First-principles data

When tetragonal Al$_{2}$Cr$_{5}$Ti in P-4m2 is calculated with r2SCAN, the volume is 12.5 Å³ per atom.
When tetragonal Pt$_{12}$Pd$_{3}$Mo in P4/mmm is calculated with r2SCAN, the volume is 15.2 Å³ per atom.
We ran r²SCAN+rVV10 on cubic ZrK$_{2}$TeO$_{6}$ in Fm-3m and found that its volume is 12.9 Å³ per atom.
We ran HSE06 on ZnAu2Al in P4/mmm and found that its volume is 16.0 Å³ per atom.
We ran r2SCAN on tetragonal Zr$_{3}$C$_{2}$N in I4/mmm and found that its volume is 12.7 Å³ per atom.
We ran PBEsol on orthorhombic In$_{7}$Ge$_{5}$ in Pmm2 and found that its volume is 22.6 Å³ per atom.
When orthorhombic PtZr$_{2}$N in Cmcm is calculated with r2SCAN, the volume is 15.5 Å³ per atom.
When cubic Cu$_{4}$RhHf in F-43m is calculated with r2SCAN, the volume is 13.1 Å³ per atom.
We ran PET-OMAD-S (machine-learned potential) on Nb4Cu3 in I4/mmm and found that its volume is 15.0 Å³ per atom.
We ran r2SCAN on trigonal Sn$_{8}$InBa$_{3}$ in P3m1 and found that its volume is 31.9 Å³ per atom.
When hexagonal Mg$_{5}$SiP$_{2}$ in P6$_{3}$/mmc is calculated with r²SCAN+rVV10, the volume is 21.1 Å³ per atom.
We ran r2SCAN on tetragonal BiIn$_{4}$Sb$_{2}$Se in I-42m (ε$_{biax}$ = -1% in the (100) plane) and found that its volume is 35.6 Å³ per atom.
When orthorhombic Re$_{2}$P in Pnma is calculated with HSEsol, the volume is 13.2 Å³ per atom. Experiment gives it a volume of 13.62 Å³/atom (diffraction).
We ran r²SCAN+rVV10 on MgPb4S5 in R3m and found that its volume is 31.0 Å³ per atom.
When cubic NiMn$_{22}$C$_{6}$ in Fm-3m is calculated with r2SCAN, the volume is 10.5 Å³ per atom.
When trigonal Hf$_{2}$RaN$_{3}$ in P-3m1 is calculated with r2SCAN, the volume is 14.8 Å³ per atom.
We ran r2SCAN on tetragonal ZnTi$_{2}$La in P4/mmm and found that its volume is 20.1 Å³ per atom.
When cubic Pd$_{2}$LaSb in Fm-3m is calculated with PBEsol, the volume is 20.6 Å³ per atom.
When tetragonal Ru$_{2}$Ta in I4$_{1}$/amd is calculated with PET-OMAD-S (machine-learned potential), the volume is 14.7 Å³ per atom.
When monoclinic Mo$_{2}$TaC$_{2}$ in P2$_{1}$/c is calculated with r2SCAN, the volume is 11.9 Å³ per atom.
When monoclinic Au$_{2}$IrRuLa$_{6}$ in P2$_{1}$/c is calculated with r2SCAN, the volume is 30.6 Å³ per atom.
When Al3NP2 in P63mc is calculated with PET-OMAD-S (machine-learned potential), the volume is 16.8 Å³ per atom.
We ran r2SCAN on hexagonal V$_{2}$CSb in P6$_{3}$/mmc and found that its volume is 13.6 Å³ per atom.
We ran r²SCAN+rVV10 on rhombohedral Sn$_{3}$Ir$_{4}$LaSb$_{9}$ in R3 and found that its volume is 23.9 Å³ per atom.
When K2BeMnCl6 in R32 is calculated with r²SCAN+U+rVV10, the volume is 30.6 Å³ per atom.
When cubic PbGa$_{4}$NaSb$_{3}$ in P-43m is calculated with r²SCAN+rVV10, the volume is 27.8 Å³ per atom.
When tetragonal Rh$_{2}$SrAs$_{2}$ in I4/mmm is calculated with CHGNet 0.3.0 (machine-learned potential), the volume is 20.2 Å³ per atom.
When tetragonal BeZn$_{4}$S$_{5}$ in I-4m2 is calculated with HSE06, the volume is 18.8 Å³ per atom.
We ran PBEsol on hexagonal CrGe$_{2}$ in P6$_{2}$22 and found that its volume is 13.5 Å³ per atom.
When tetragonal Al$_{8}$NiSc$_{2}$ in P4/mmm is calculated with MS2, the volume is 16.4 Å³ per atom.
When monoclinic IrB$_{2}$ in C2/m is calculated with r2SCAN, the volume is 9.4 Å³ per atom.
When NbTaW2Si2 in Fmm2 is calculated with MACE-MPA-0 (machine-learned potential), the volume is 15.0 Å³ per atom.